DFT results

Ba2ClF3 (Pn-3m, #224) by PBEsol -> volume 23.0 Å³/atom
PdPtBi2 (P-3m1) by r2SCAN -> volume 22.8 Å³/atom
SbO5P (C2/c, #15) by r2SCAN -> volume 12.5 Å³/atom; vs expt.: volume 12.35 Å³/atom (diffraction)
Chevrel-phase YMo6S8 (R-3) by r2SCAN -> volume 18.2 Å³/atom
LaGe (Cmcm, #63) by r2SCAN -> volume 27.0 Å³/atom
In2Zn3O6 (R3m, #160) by PBE -> volume 13.2 Å³/atom
Rh7Sm2 (R-3m, #166) by PBE -> volume 17.6 Å³/atom
alpha-quartz SiO2 (P3121, #152) by Vashishta (force field) -> volume 12.6 Å³/atom; vs expt.: volume 12.55 Å³/atom (diffraction)
Ti8Nd6O25 (Cmc21, #36) by r2SCAN -> volume 12.4 Å³/atom
Al (I41/amd) by PW91 -> volume 19.3 Å³/atom; vs expt.: Al (Fm-3m): volume 16.60 Å³/atom (diffraction)
PbGeS3 (Cc, #9) by r2SCAN+rVV10 -> volume 26.0 Å³/atom
Cd4Pt4Pd (I4/mmm, #139) by r2SCAN -> volume 16.8 Å³/atom
Ga2BeS4 (Pc, #7) by r2SCAN -> volume 19.4 Å³/atom
Ta12Ge16Si8H (P1), no spin by r2SCAN -> volume 15.2 Å³/atom
antifluorite Rb2S (Fm-3m, #225) by PET-OMAD-S (machine-learned potential) -> volume 37.6 Å³/atom; vs expt.: volume 37.31 Å³/atom (diffraction)
Co3Ge4 (I4122, #98) by r2SCAN -> volume 13.8 Å³/atom
CrK3S4 (Fmm2, #42) by r2SCAN -> volume 27.7 Å³/atom
SrGeN (P4/nmm, #129) by r2SCAN -> volume 18.6 Å³/atom
Mn5SbTe8 (P3m1, #156) by r2SCAN+rVV10 -> volume 26.7 Å³/atom
wulfenite (MoPbO4) by PET-OMAD-S (machine-learned potential) -> volume 14.7 Å³/atom; vs expt.: volume 14.88 Å³/atom (diffraction)
Al2ScYN4 (R-3m, #166) by PET-OMAD-S (machine-learned potential) -> volume 10.5 Å³/atom
I (Pnma, #62) by r2SCAN+rVV10 -> volume 41.2 Å³/atom; vs expt.: I (Cmce): volume 41.15 Å³/atom (100 K, diffraction)
Ir3Zr5N (P4/mmm, #123) by r2SCAN -> volume 17.2 Å³/atom
diamond (C) by PBE -> volume 5.7 Å³/atom; vs expt.: volume 5.67 Å³/atom (303 K, diffraction)
Mo3ZrN4 (P-6m2) by PBEsol -> volume 10.3 Å³/atom
BiLiS2 (I41/amd, #141) by r2SCAN -> volume 21.6 Å³/atom
ordered ZnS0.5Te0.5 (P-4m2, #115), +3% biaxial strain in the (001) plane by PBEsol -> volume 23.8 Å³/atom
ordered AlP0.75As0.25 (P-4m2, #115) by PET-OMAD-S (machine-learned potential) -> volume 21.0 Å³/atom
fluorite-type BaCl2, at 2 GPa by LDA -> volume 29.0 Å³/atom; vs expt.: BaCl2 (Fm-3m) at ambient pressure: volume 32.95 Å³/atom (diffraction)
Zr3Cu8P7 (R-3m) by r2SCAN -> volume 15.1 Å³/atom
Na2Pd2Sn (R-3m) by r2SCAN -> volume 20.4 Å³/atom
Ir2N (Fm-3m, #225) by PBEsol -> volume 12.4 Å³/atom